PdIn2SnO6 (space group R3) by PBEsol => computed E_gap 0.00 eV
TlCrO4Br (space group C2/m) by r2SCAN => ΔE_hull 23 meV atom⁻¹, cohesive energy per atom 3.89 eV per atom, density ρ 5.02 g/cm³, energy of formation including the spin-orbit interaction -1.264 eV per atom
ZnTe (space group F-43m) by DD-RSH-CAM with spin-orbit coupling => computed bandgap difference (lowest direct − fundamental, DD-RSH-CAM) 0.00 eV
LaSnSb2 (space group P4/nmm) by r2SCAN+rVV10 => principal EFG component Vzz at the La site 8.69 ×10²¹ V/m², asymmetry parameter of the electric field gradient at La 0.00, modulus of the lanthanum nuclear quadrupole coupling e²Qq/h 43.3 MHz, highest-frequency La NQR line 9.28 MHz, principal EFG component Vzz at the Sn site 7.78 ×10²¹ V/m², asymmetry parameter of the electric field gradient at Sn 0.00
Y5Zn2Sn (space group I4/mcm) by r2SCAN => formation energy from the elements -0.49 eV per atom
LaNiGa2Al4 (space group P4/mmm) by r2SCAN => modulus of the nickel nuclear quadrupole coupling e²Qq/h 0.917 MHz, highest-frequency Ni NQR line 0.459 MHz, principal EFG component Vzz at the Ga site 0.37 ×10²¹ V/m², asymmetry parameter of the electric field gradient at Ga 0.00, modulus of the gallium nuclear quadrupole coupling e²Qq/h 1.54 MHz, highest-frequency Ga NQR line 0.768 MHz
CuTeCl5 (space group C2), temperature: 300, bands: hse06, carriers: electrons, doping: 19 by r2SCAN's bands fitted to HSE06's (with spin-orbit coupling) => SOC-included HSE06 gap of the input bands 1.45 eV
Re3P4 (space group C2/m) by r2SCAN => reflectance at 450 nm 43 %, reflectance at 550 nm 44 %, reflectance at 633 nm 45 %, reflectance at 650 nm 45 %
P-6m2 WN(10-10) on Fm-3m Li3Sb(100) by r2SCAN+rVV10 => minimum distance across the interface d_min 2.00 Å, interfacial dipole shift 2.39 eV
Sc2Sb (space group P4/nmm) by LDA => average DOS within approximately ±0.2 eV of the Fermi level 0.917 states/eV per atom
Ca6Sn2Ge(10-10) surface (space group P-62m), Ca-terminated, with Sn beneath by r2SCAN => γ_surf 0.79 J/m2
Mg2VN3 (space group Cmc2_1), sulfur substitutional on nitrogen, site 8b, x/a = 0.15, y/b = 0.18, z/c = 0.58 by r2SCAN with HSE06 band edges (remark: further charges may be stable) => emission bandwidth at 300 K for hole capture by a center of charge 0 0.46 eV
K4Na2Si6O15 (space group C2/c) by r2SCAN => formation energy from the elements -2.74 eV per atom
YZnIn5 (space group P4/mmm) by LDA => mean atomic volume 22.8 A^3/atom
V(CO3)2 (space group P2_1/c) by r2SCAN+U => average electron effective mass 2.80 m_e
Zr2Co (space group I4/mcm) by PBEsol => formation energy from the elements -0.29 eV per atom [lab value: formation enthalpy -79.19 kJ/mol, or -0.2736 eV/atom (298 K, direct synthesis calorimetry)]